## CoMnTe in Cmcm
r²SCAN+rVV10 results
states at Fermi level with spin-orbit coupling: 0.61 per eV per atom

## Sc4AsTe3 in Cmmm
r²SCAN+rVV10 results
formation energy: -1.42 eV/atom

## Sr2CdTeO6 in P21/c
a hybrid's calculation of manganese's light (HSE06 ΔSCF on r²SCAN+U's structure, scaled to measurement) results
energy of Mn²⁺'s emission: 2.22 eV

## Ca₆Pb₂NCl in Fm-3m
r²SCAN+rVV10 shifted to the HSE06 gap results
refractive index at long wavelengths: 4.01
electronic permittivity: 16.1
refractive index at 589 nm: 3.84
onset of direct absorption at 1 per μm: 0.50 eV
theoretical onset above band gap: 0.01 eV
onset of direct absorption at 10 per μm: 1.07 eV

## NaHgMnCl6 in C2/c
r²SCAN+U+rVV10 results
theoretical band gap: 1.02 eV

## KTaO₃/SrSnₓTi₁₋ₓO₃ (x = 0.25) heterojunction on a (001) SrTiO₃ substrate
a dielectric-dependent hybrid + spin-orbit coupling results
hole barrier from the first layer into the second: -0.233 eV
theoretical first layer's gap: 3.854 eV
theoretical second layer's gap: 3.813 eV

## SeF₄ in P2₁2₁2₁
r²SCAN+rVV10 results
formation energy: -1.83 eV/atom

## L21 LuCu₂In
r2SCAN results
formation energy: -0.35 eV/atom

## SrIrCu₂ in R-3m
r2SCAN results
nearest neighbours (Ir–Cu): 2.48 Å
nearest neighbours (Sr–Cu): 2.90 Å

## CaLaPdGa in Amm2
r2SCAN results
formation energy: -0.66 eV/atom

## zeta-Fe2N-type W₂C
r2SCAN results
mean linear thermal expansion (1000 K): 6.2 ppm/K
mean linear thermal expansion (1300 K): 6.3 ppm/K

## BaBiS₂F in P4/nmm
r²SCAN+rVV10 results
remark: has imaginary modes
most imaginary phonon frequency: -119 cm-1
highest phonon frequency: 374 cm-1
highest longitudinal phonon frequency at gamma: 374 cm-1

## CoIn₈ in P-62m
PBEsol+DMFT results
largest lasting moment of a d shell in the paramagnet: 0.196 μB
largest instantaneous moment of a d shell: 1.381 μB
mass enhancement of the quasiparticles: 1.183

## MgIrIn4 in Pmma
r2SCAN results
mean Bader charge (Mg): 1.46 e
mean Bader charge (Ir): -1.64 e
mean Bader charge (In): 0.04 e

## TiMo₂N₄ in C2/m
r2SCAN results
density: 6.57 g/cm³
energy above competing phases: 240 meV/atom
cohesive energy: 5.81 eV/atom
states at Fermi level: 0.41 per eV per atom

## CaAl₂Si₆O₁₆ in P1
r2SCAN results
remark: signs depend on the cell's orientation
Pockels coefficient (r22): -0.87 pm/V
Pockels coefficient (r31): -0.77 pm/V
Pockels coefficient (r32): -0.49 pm/V
Pockels coefficient (r13): 0.41 pm/V
Pockels coefficient (r41): 0.20 pm/V
Pockels coefficient (r51): 0.20 pm/V

## NiTi₃V₂(PO₄)₆ in R3
r²SCAN+U results
mean Bader charge (Ni): 1.47 e
mean Bader charge (Ti): 2.47 e
mean Bader charge (V): 1.66 e
mean Bader charge (P): 3.90 e
mean Bader charge (O): -1.48 e

## FePtSbO₆ in P-31c
r²SCAN+U results
vibrational free energy (50 K): 74 meV/atom
vibrational free energy (100 K): 73 meV/atom
vibrational free energy (200 K): 66 meV/atom
vibrational free energy (298 K): 52 meV/atom
vibrational free energy (600 K): -24 meV/atom
vibrational free energy (1000 K): -180 meV/atom

## C₆H₆Cl₂KNO₃S in P2₁/c
r²SCAN+rVV10 results
layer thickness between outermost nuclei: 15.85 Å
layer spacing in the crystal: 15.10 Å
shortest contact between layers: 2.50 Å

## SrLaAu₂ in Amm2
r2SCAN results
elastic constant (C44): 15.5 GPa
elastic constant (C55): 23.3 GPa
elastic constant (C66): 23.5 GPa

## DyOI in P4/nmm
r²SCAN+rVV10 results
remark: 4f levels left out
energy above hull: 0.0 meV/atom
density: 7.23 g/cm³
formation energy with spin-orbit coupling: -3.066 eV/atom

## TiVC in P4/nmm
r2SCAN results
resistivity times mean free path, ρλ (along c): 11.29 10⁻¹⁶ Ω m²

## HfSb in P6₃/mmc
r2SCAN results
mean interband ε2 from 800 to 2500 nm: 23

## RbU(PO₄)₂ in P-3m1
r²SCAN+U results
field gradient Vzz (Rb): 3.77 ×10²¹ V/m²
field gradient's asymmetry (Rb): 0.00
quadrupole coupling size (Rb): 12.2 MHz
highest NQR line (Rb): 6.08 MHz
field gradient Vzz (P): -5.47 ×10²¹ V/m²
field gradient's asymmetry (P): 0.00